DFT results

Calculations on CsTmZnTe3 (Cmcm) with SCAN yield an a-axis lattice constant of 4.359 Å, a b-axis lattice constant of 17.057 Å and a lattice parameter c of 11.544 Å. Experiment gives it a = 4.347, b = 16.712, c = 11.516 Å (153 K, diffraction, on the paper's own axes).
With rVV10, we obtain for HgSnSe (mercury tin selenide) (Cmme, orthorhombic) ((001) plane strained biaxially by -1%) (remark: without LO-TO splitting) a highest-frequency Γ mode without LO–TO splitting of 133 cm^-1.
With r2SCAN meta-GGA, we obtain for BaSc4O6 (barium scandium oxide) (Cmcm, orthorhombic) a plasma frequency of 2.69 eV, a root-mean-square Fermi velocity of 2.89 ×10⁵ m/s, an interconnect figure of merit ρλ of 22.5 ×10⁻¹⁶ Ω m², a lowest plasma frequency ω_p of 1.57 eV, a max. plasma freq. of 3.55 eV and a best-axis ρλ of 14.1 ×10⁻¹⁶ Ω m².
With r²SCAN + SOC, we obtain for p-type carriers in AgAlSnS4 (silver aluminum tin sulfide) (Imma, orthorhombic) (remark: The undoped crystal's own electrons and holes change the coefficient by 10 μV/K or more up to 10¹⁹ per cm³ at 900 K, and the second set's often at heavier doping and lower temperature too. Those values hang on the gap, and on giving electrons and holes the same relaxation time. r2SCAN usually makes a gap too narrow. HSE06 gives these bands a gap of 1.41 eV) a thermoelectric power (TEP) at 300 K with doping of 1e+18 per cubic centimetre of 681 μV/K, a thermoelectric power (TEP) at 300 K with doping of 1e+19 per cubic centimetre of 482 μV/K, a thermoelectric power (TEP) at 300 K with doping of 1e+20 per cubic centimetre of 286 μV/K and a thermoelectric power (TEP) at 300 K with doping of 1e+21 per cubic centimetre of 102 μV/K.